First-principles data

K2NiF4-type dicalcium silicate [I4/mmm], at 300 kelvin; r2SCAN; lattice thermal conductivity (a) 18 W/(m K); lattice thermal conductivity (b) 18 W/(m K); lattice thermal conductivity (c) 13 W/(m K)
α-germanium selenide [Pnma], at 300 kelvin; r2SCAN+rVV10; lattice thermal conductivity (a) 1.4 W/(m K); lattice thermal conductivity (b) 9.0 W/(m K); lattice thermal conductivity (c) 3.7 W/(m K); vs lab value: thermal conductivity 1.8 W/(m K) (polycrystal, 300 K), thermal conductivity 1.57 W/(m K) (polycrystal, 94% dense, 300 K, laser flash)
CuHo2Ge4O12 [P-1], at 600 kelvin; r2SCAN; lattice thermal conductivity 2.2 W/(m K); isotopically pure lattice thermal conductivity 2.2 W/(m K); lattice thermal conductivity in 100 nm grains 1.9 W/(m K); lattice thermal diffusivity 0.75 mm²/s; isochoric heat capacity 2.88 MJ/(m³ K); heat capacity weighted anharmonic linewidth percent of frequency 4.6
Ac2NI2Cl [Ibam], at 600 kelvin; r2SCAN+rVV10; lattice thermal conductivity (a) 0.60 W/(m K); lattice thermal conductivity (b) 0.39 W/(m K); lattice thermal conductivity (c) 1.5 W/(m K)
SrGe2O5 [Cmce], at 300 kelvin; r2SCAN; lattice thermal conductivity (a) 4.7 W/(m K); lattice thermal conductivity (b) 2.5 W/(m K); lattice thermal conductivity (c) 1.6 W/(m K)
NbNaSe2 [P6_3/mmc], at 600 kelvin; r2SCAN; lattice thermal conductivity 4.5 W/(m K); isotopically pure lattice thermal conductivity 4.5 W/(m K); lattice thermal conductivity in 100 nm grains 3.4 W/(m K); lattice thermal diffusivity 2.2 mm²/s; isochoric heat capacity 1.99 MJ/(m³ K); heat capacity weighted anharmonic linewidth percent of frequency 2.1
Ca3Sc2Se6O18 [R-3c], at 600 kelvin; r2SCAN; lattice thermal conductivity (a) 1.2 W/(m K); lattice thermal conductivity (b) 1.2 W/(m K); lattice thermal conductivity (c) 0.87 W/(m K)
Bi2Ca4O9 [P-3c1], at 600 kelvin; r2SCAN; lattice thermal conductivity (a) 3.1 W/(m K); lattice thermal conductivity (b) 3.1 W/(m K); lattice thermal conductivity (c) 2.6 W/(m K)
MoY2O6 [C2/c], at 600 kelvin; r2SCAN; lattice thermal conductivity (a) 1.9 W/(m K); lattice thermal conductivity (b) 1.7 W/(m K); lattice thermal conductivity (c) 2.2 W/(m K)
SnGeSi2 [I-42d], at 600 kelvin; r2SCAN; lattice thermal conductivity 25 W/(m K); isotopically pure lattice thermal conductivity 28 W/(m K); lattice thermal conductivity in 100 nm grains 9.3 W/(m K); lattice thermal diffusivity 15 mm²/s; isochoric heat capacity 1.66 MJ/(m³ K); heat capacity weighted anharmonic linewidth percent of frequency 0.51
In4CdP4S [R3m], at 300 kelvin; r2SCAN+rVV10; lattice thermal conductivity (a) 23 W/(m K); lattice thermal conductivity (b) 23 W/(m K); lattice thermal conductivity (c) 15 W/(m K)
Li3NbO4 (lithium orthoniobate) [P2/c], at 300 kelvin; r2SCAN; lattice thermal conductivity 3.5 W/(m K); isotopically pure lattice thermal conductivity 3.5 W/(m K); lattice thermal conductivity in 100 nm grains 2.8 W/(m K); lattice thermal diffusivity 1.0 mm²/s; isochoric heat capacity 3.37 MJ/(m³ K); heat capacity weighted anharmonic linewidth percent of frequency 5.5
InMg2CuS4 [I-42m], at 300 kelvin; r2SCAN; lattice thermal conductivity (a) 8.9 W/(m K); lattice thermal conductivity (b) 8.9 W/(m K); lattice thermal conductivity (c) 6.8 W/(m K)
pyrite-type PdN2 [Pa-3], at 600 K; r2SCAN; lattice thermal conductivity 6.5 W/(m K); isotopically pure lattice thermal conductivity 6.6 W/(m K); lattice thermal conductivity in 100 nm grains 5.2 W/(m K); lattice thermal diffusivity 1.9 mm²/s; isochoric heat capacity 3.48 MJ/(m³ K); heat capacity weighted anharmonic linewidth percent of frequency 4.2
B4TeO8 [C2/c], at 300 kelvin; r2SCAN; lattice thermal conductivity (a) 9.2 W/(m K); lattice thermal conductivity (b) 9.1 W/(m K); lattice thermal conductivity (c) 10 W/(m K)
BiMn3B4O12 [C2], at 600 kelvin; r2SCAN+U; lattice thermal conductivity (a) 2.7 W/(m K); lattice thermal conductivity (b) 3.2 W/(m K); lattice thermal conductivity (c) 1.7 W/(m K)